When HgUO$_{8}$Te$_{2}$ (space group #12) is calculated with r²SCAN+rVV10, the ΔE$_{hull}$ is 29 meV per atom, the cohesive energy per atom is 4.61 eV/atom, the ρ$_{calc}$ is 7.24 g/cc and the ΔE$_{f}$ with SOC is -1.735 eV/atom.
When Co$_{3}$V$_{2}$Si (space group #194) is calculated with r²SCAN, the unscreened intraband plasma energy is 2.22 eV, the smallest principal value of unscreened ħω_p is 1.68 eV, the lowest volume plasmon energy E$_{p}$ is 20.12 eV, the percentage of solar radiation absorbed by an opaque slab is 39 %, the light transmittance τ$_{v}$ of a 10 nm layer is 15 % and the width of the energy range where the principal components of Re ε differ in sign is 0.00 eV.
We ran r²SCAN+rVV10 on amorphous Si$_{16.2}$Al$_{11.5}$Ca$_{8.1}$B$_{6.8}$O$_{35.5}$N$_{21.8}$ (remark: a learned potential made the glass) and found that its ⟨Z*⟩ of Al is 2.68 e, its ⟨Z*⟩ of B is 1.90 e, its ⟨Z*⟩ of Ca is 2.38 e, its ⟨Z*⟩ of N is -2.17 e, its ⟨Z*⟩ of O is -1.87 e and its ⟨Z*⟩ of Si is 3.12 e.
We ran r²SCAN on Rb5Li6B11O22 (space group C2) (remark: signs depend on the cell's orientation) and found that its e$_{34}$ component of the piezoelectric stress tensor is -0.18 C/m2 and its e$_{36}$ component of the piezoelectric stress tensor is 0.09 C/m2.
We ran r²SCAN on the (110) surface of Ti4NbCo5 (space group P4/mmm) and found that its surface energy σ is 2.4 J m⁻².
We ran WC on CsCl-type HfCo (at the lattice parameters of CoIn) and found that its net magnetic moment μ is 0.2 μB per atom.
We ran r²SCAN on Mo$_{7}$Ta (space group #123) and found that its phonon-induced electrical resistivity parallel to the basal plane at 300 K is 6.869 μΩ cm, its phonon contribution to the c-axis resistivity at 300 K is 7.133 μΩ cm, its electron-phonon coupling strength λ is 0.267 and its mean free path of electrons at 300 K is 15.80 nm.
When NiTi (space group #157) is calculated with r²SCAN, the bulk modulus B$_{0}$ is 163 GPa. Experimentally, NiTi (phase not stated) has a bulk modulus of 140 GPa.
When BiAgF$_{4}$ (space group #123) is calculated with SevenNet-l3i5 (machine-learned potential), the V/N is 16 A^3/atom.
We ran r²SCAN+rVV10 on ScAs(100) deposited on RbAlF$_{4}$(001) (remark: this method failed a lab check: work of separation) and found that its W$_{sep}$ is 0.14 J m⁻².
We ran r²SCAN on wadeite-type ZrRb$_{2}$Si$_{3}$O$_{9}$ (temperature: 300) and found that its r2SCAN Boltzmann-transport lattice thermal conductivity κ$_{l}$ along the best-conducting direction at 300 K is 1.98 W m⁻¹ K⁻¹, its mean κ$_{lat}$ at 300 K with no phonon–isotope scattering (r2SCAN phonon BTE) is 1.74 W m⁻¹ K⁻¹, its 4ph scattering rate Γ$_{4ph}$ normalised by the total rate for heat-carrying modes at 300 K (BTE with r2SCAN force constants) is 18.9 %, its r2SCAN BTE mean free path Λ$_{50}$ at 50% thermal conductivity accumulation at 300 K is 12.9 nm, its κ$_{L}$ along a at 300 K (BTE, r2SCAN) is 1.60 W m⁻¹ K⁻¹ and its r2SCAN lattice thermal conductivity κ$_{L}$ in the b direction at 300 K from the phonon Boltzmann equation is 1.60 W m⁻¹ K⁻¹.
When IrPdGe2 (space group P21/m) is calculated with r²SCAN, the volume-normalized absorption cross section of a small nanosphere in water (400–700 nm) is 12 μm²/μm³ and the volume-normalized absorption cross section of a small nanosphere in water (700–1350 nm) is 5.1 μm²/μm³.
We ran r²SCAN on Cu$_{4}$Ni (space group #166) and found that its V/N is 11 A^3/atom.
We ran r²SCAN on NiPtCuAl (space group F-43m) and found that its V/N is 13 A^3/atom.
We ran r²SCAN on the (10-11) surface of Sc4PdAgZn2 (space group R-3m) (ending in Ag over Sc and, on the other side, ending in Sc over Zn, Sc and Pd) and found that its mean E$_{surf}$ is 1.55 J m⁻² and its average tensile surface stress (τ$_{11}$ + τ$_{22}$)/2 is 1.1 N/m.
When SiO$_{2}$ (space group #87) is calculated with SOGGA, the V/N is 9 A^3/atom. In experiments on SiO2 (P3121), the volume is 12.56 Å³/atom (diffraction).
When SrSn2Se4 (space group Fdd2) is calculated with PBE+D3 (remark: it relaxed far from the starting structure), the calculated bandgap energy is 1.2 eV.
We ran r²SCAN on Al$_{4}$PdRu$_{3}$ (space group #47) and found that its elastic stiffness constant C$_{44}$ is 120 GPa, its elastic stiffness constant C$_{55}$ is 124 GPa and its elastic stiffness constant C$_{66}$ is 127 GPa.
We ran r²SCAN on Al$_{4}$Ir$_{5}$Sc (space group #123) and found that its V/N is 14 A^3/atom.
We ran r²SCAN with spin–orbit coupling on CsXeF$_{7}$ (space group #198) and found that its electronic band gap at the r2SCAN+SOC level is 3.51 eV.
When Si$_{4}$C (space group #5) is calculated with GFN1-xTB (tight binding), the calculated widest gap in the density of states around E$_{F}$ is 0.758 eV and the calculated energy separation between the highest filled and lowest empty states is 0.758 eV. Experimentally, Si0.8C0.2 (alloy, amorphous) has a band gap of 2.0 eV (film, plasma-deposited from SiH4 and C2H4).
When Co$_{2}$Ca$_{2}$GeC (space group #71) is calculated with r²SCAN, the E$_{form}$ is -0.3 eV/atom.
We ran r²SCAN+U on MnNaK$_{2}$O$_{4}$ (space group #70) and found that its ΔE$_{hull}$ is 0.0 meV per atom and its ρ$_{calc}$ is 2.94 g/cc.
When BaGe$_{2}$F$_{6}$ (space group #15) (at T = 300 K) is calculated with r²SCAN, the cubic-to-harmonic force ratio in percent at classical thermal displacements is 21, the percentage contribution of four-phonon processes to the scattering of heat-carrying phonons is 20 and the coherences' conductivity κ$_{C}$ as a percentage of total lattice thermal conductivity is 37.
We ran rSCAN on B$_{3}$AlAsSb$_{3}$ (space group #160) (remark: doubtful: it includes the strain energy of another functional's geometry) and found that its E$_{form}$ is 0.3 eV/atom.
We ran r²SCAN on Ni$_{14}$CrAs (space group #123) and found that its saturation magnetization is 0.32 T and its spin polarization at E$_{F}$ is -77 %.
When La2Cl3 (space group C2/m) is calculated with r²SCAN+rVV10, the La 5d electron count per atom (filled states) is 1.8, the normalized first moment of the occupied La 5d projected density of states about the VBM is -2.62 eV, the La 4f electron count per atom (filled states) is 0.1, the normalized first moment of the occupied La 4f projected density of states about the VBM is -3.21 eV, the Cl 3p electron count per atom (filled states) is 5.3 and the normalized first moment of the occupied Cl 3p projected density of states about the VBM is -5.87 eV.
When Rh$_{5}$Mg$_{3}$P$_{2}$ (space group #127) is calculated with r²SCAN, the average partial charge on magnesium by Bader partitioning is 1.62 e, the average partial charge on rhodium by Bader partitioning is -0.89 e and the average partial charge on phosphorus by Bader partitioning is -0.20 e.
We ran PET-OMat-S (machine-learned potential) on GaRhNbLi (space group #216) and found that its E$_{form}$ is -0.5 eV/atom.
When AlFe$_{6}$B$_{2}$ (space group #71) is calculated with r²SCAN, the elastic shear modulus is 89.2 GPa, the Young's modulus (Y) is 230 GPa, the Poisson coefficient is 0.29, the ρ$_{calc}$ is 6.85 g/cc, the bulk modulus is 180 GPa and the elastic anisotropy (universal index) is 0.87.
When FeTlS$_{2}$ (space group #12) is calculated with r²SCAN shifted to the HSE06 gap, the refractive index extrapolated to infinite wavelength is 2.67, the ion-clamped dielectric constant is 7.10, the refractive index at 589 nm is 3.02, the birefringence in the long-wavelength limit is 0.235, the birefringence (λ = 589 nm) is 0.337 and the direct absorption onset at α = 1 μm⁻¹ is 2.48 eV.
When YAsP4 (space group P21/m) is calculated with r²SCAN, the ion-clamped dielectric constant is 11.9, the ε$_{ion}$ is 1.88, the optical index n is 3.44, the n$_{max}$ − n$_{min}$ is 0.203, the reflectivity below the band gap is 0.303 and the α$_{e}$ is 23.7 Å³ per formula unit.